Calculated properties

Compound & Space group & System & Method & Remark & Result & lab value \\
\hline
SnZn$_2$F$_6$ & No. 162 & - & r2SCAN & - & energy of formation -2.48 eV/atom & - \\
Pt$_3$RuCa$_2$Si$_4$ & No. 115 & neutral Pt vacancy defect (5-fold site), 30-atom cell & r2SCAN & - & mean outward shift of the defect site's first shell of neighbours -0.178 Å; largest shift of a host atom 0.268 Å & - \\
MoVSrO$_6$ & No. 1 & - & r2SCAN+U & - & energy above hull 94 meV/atom; density 4.49 g/cm³ & - \\
ZrPbN$_2$ & No. 166 & on the lattice of CaZrN2 & HSE06 & - & bulk modulus 255 GPa & - \\
AgRh$_3$La$_6$ & No. 11 & - & r2SCAN & - & energy of formation -0.58 eV/atom & - \\
Ta$_4$ThO$_{12}$ & No. 139 & - & HSE06 & - & computed band gap 3.46 eV & - \\
Ca$_4$GeN$_4$ & No. 14 & substitutional C impurity at the N site, site 4e at 0.4 0.52 0.61, in the growth that favours it most & r2SCAN with HSE06 band edges & further charges may be stable & formation energy with Fermi level at valence band top (charge +1) 1.48 eV; formation energy with Fermi level at valence band top (charge 0) 3.24 eV; formation energy with Fermi level at valence band top (charge -1) 4.89 eV & - \\
NaCuPu2O8 & P-1 & - & r2SCAN & - & sizes of spin moments (with spin-orbit coupling, Cu) 0.63 μB; sizes of spin moments (with spin-orbit coupling, Pu) 1.32 μB & - \\
TmRuGe & Pnma & - & r2SCAN & - & elastic constant (C11) 213 GPa; elastic constant (C12) 88.4 GPa; elastic constant (C13) 91.0 GPa; elastic constant (C22) 214 GPa; elastic constant (C23) 138 GPa; elastic constant (C33) 204 GPa & - \\
Ca8RhBi2 & C2/m & - & r2SCAN & - & nearest neighbours (Ca–Rh) 2.92 Å; nearest neighbours (Ca–Bi) 3.29 Å & - \\
AlTa$_3$C$_2$ MAX phase & - & - & rev-vdW-DF2 & - & volume 13.2 Å³/atom & volume 13.18 Å³/atom (293 K, diffraction) \\
B1 AlN & - & substitutional Mg impurity at the Al site, in the growth that favours it most & r2SCAN with HSE06 band edges & - & formation energy with Fermi level at valence band top (charge 0) 1.89 eV; formation energy with Fermi level at valence band top (charge -1) 1.95 eV & - \\
Zn$_2$CuZr$_2$ & No. 12 & - & r2SCAN & - & energy of formation -0.22 eV/atom & - \\
Mn$_4$YSe$_8$ & No. 166 & - & r2SCAN with spin–orbit coupling & - & magnetic anisotropy constant -0.32 MJ/m³; magnetic anisotropy energy -0.16 meV per magnetic atom; spin magnetisation 0.55 T & - \\
K$_3$SbS$_3$ & No. 160 & - & PBEsol & without LO-TO splitting & top optical phonon 332 cm-1 & - \\
ZnCdO$_2$ & No. 156 & - & r2SCAN & - & highest phonon frequency 578 cm-1; highest longitudinal phonon frequency at gamma 571 cm-1; mean phonon frequency 282 cm-1; Debye temperature of the mean phonon frequency 541 K; widest phonon gap 90 cm-1; zero point energy 52.4 meV/atom & - \\
Al$_2$GaZn$_8$ & No. 12 & - & r2SCAN & - & interband ε2 (0.5 eV) 169; interband ε2 (0.75 eV) 46; interband ε2 (1 eV) 19; interband ε2 (1.25 eV) 10; interband ε2 (1.5 eV) 7.3; interband ε2 (2 eV) 9.5 & - \\
Ru$_3$Se$_5$F$_2$ & No. 14 & - & r2SCAN+rVV10 & - & largest atomic moment 1.78 μB; magnetisation 0.00 T; size of the spin polarisation at Fermi level 0.00 %; lead of parallel spins over the best other order -4 meV per magnetic atom & - \\
Mg2Pd & Fd-3m & - & r2SCAN & - & elastic constant (C11) 117 GPa; elastic constant (C12) 53.5 GPa; elastic constant (C44) 31.6 GPa & - \\
Sr$_3$SbBO$_3$ & No. 194 & substitutional Be impurity at the B site, in the growth that favours it most & r2SCAN with HSE06 band edges & further charges may be stable & formation energy with Fermi level at valence band top (charge 0) 0.74 eV; formation energy with Fermi level at valence band top (charge -1) 1.38 eV & - \\
interface between Os(0001) and fluorite-structured PbF$_2$(110) & - & - & r2SCAN+rVV10 & - & spacing 2.14 Å & - \\
MnMgGeO$_4$ & No. 91 & - & r2SCAN+U & - & density 4.76 g/cm³; energy above competing phases -6 meV/atom & - \\
TcBi$_3$O$_7$ & No. 4 & - & r2SCAN & - & net moment 0.18 μB/atom & - \\
Co$_4$ZnMgS$_8$ & No. 216 & neutral Cu interstitial, 28-atom cell & PBEsol & doubtful & net spin moment of the cell 0.194 μB; largest spin moment on one atom 0.045 μB & - \\